First-principles data

crystal & space group & case & functional & result & measured \\
\hline
LiTiPd6 & Fm-3m, no. 225 & - & phonons alone in PBEsol, at 300 K & electron mean free path λ (300 K) 6.9 nm & - \\
CsBaZnF6 & Imma, no. 74 & - & r²SCAN & magnetization M 0.0 Bohr magnetons per atom & - \\
BaAgAs & P63/mmc, no. 194 & - & r2SCAN, from the elastic constants & vL (polycrystal) 3.84 km s⁻¹; polycrystalline transverse sound velocity 2.26 km s⁻¹; Debye characteristic temperature from elastic data 245 K & - \\
YIn3S6 & P21/m, no. 11 & S interstitial & HSE06 & (2+/0) transition level above the valence band 0.84 eV; (2+/0) transition level below the conduction band 1.14 eV & - \\
W2OsN(0001) surface & P-6m2, no. 187 & - & r²SCAN & surface energy σ 2.7 J/m2 & - \\
TaMo2 & Cmcm, no. 63 & - & HSE06 & DOS within ~0.2 eV of EF 0.350 states/eV per atom & - \\
Sn2Cd3Hg3Se2Te6 & P1, no. 1 & - & HSE06 & average volume per atom 33 Å³/atom & - \\
FeB-type hafnium monosilicide & - & - & BLYP & cell parameter a 7.016 Å; b 3.830 Å; unit-cell parameter c 5.307 Å & a = 6.889, b = 3.772, c = 5.223 Å (diffraction, on the paper's own axes) \\